First-principles data

Measurements on Li2O (Fm-3m) find a bulk modulus of 82 GPa (300 K, from elastic constants by inelastic neutron scattering). At the r²SCAN level, Li2O (space group P-62m, hexagonal) shows a bulk modulus B0 of 90 GPa.
According to r2SCAN+rVV10, Bi2Sr6Te3 (space group C2/m, monoclinic) has a bulk modulus B0 of 26 GPa.
At the r2SCAN+rVV10 level, Ca2SnTe3 (space group Immm) shows a bulk modulus B0 of 43 GPa.
At the r²SCAN level, V2HfH4 (space group I4_1/a, tetragonal) shows a bulk modulus B0 of 181 GPa.
According to r2SCAN+rVV10, InCu2Te3 (space group Cc, monoclinic) has a bulk modulus B0 of 56 GPa.
At the r²SCAN level, SnGaLaSrO6 (space group Pc, monoclinic) shows a bulk modulus B0 of 170 GPa.
According to PBEsol, AlMoNb (space group Imma, orthorhombic) has a bulk modulus B0 of 192 GPa.
According to r²SCAN, Mo2V3B6 (space group Cmmm, orthorhombic) has a bulk modulus B0 of 305 GPa.
According to r²SCAN, Hf6FeAl2 (space group P-62m) has a bulk modulus B0 of 117 GPa.
According to r²SCAN, Fe4Th3CeSi4 (space group P4mm, tetragonal) has a bulk modulus B0 of 71 GPa.
At the r²SCAN level, RhAcH6 (space group R-3m, rhombohedral) shows a bulk modulus B0 of 65 GPa.
At the r²SCAN level, CrRh6Pt (space group P4/mmm) shows a bulk modulus B0 of 250 GPa.
According to r²SCAN, ZnCuNiZr (space group F-43m, cubic) has a bulk modulus B0 of 147 GPa.
At the r2SCAN+rVV10 level, TlInBiH (space group P3m1) shows a bulk modulus B0 of 29 GPa.
According to r²SCAN, CuGd2O4 (space group I4/mmm, tetragonal) has a bulk modulus B0 of 157 GPa.
According to r2SCAN+rVV10, KMg2Cd2As3 (space group R-3m) has a bulk modulus B0 of 41 GPa.